Calculated properties

Compound  Space group  Method  Average electronic part of the relative permittivity  Directionally averaged long-wavelength refractive index  Birefringence n∥ − n⊥ relative to the optic axis  experimental value
TiO2  P42/nmc  DFT-PBE  7.859  2.803  -0.481  TiO2 (P42/mnm): electronic permittivity 6.34 (average over crystal directions); TiO2 (anatase, I41/amd): refractive index 2.52 (mean index); TiO2 (rutile, P42/mnm): size of the birefringence 0.287 (mean value)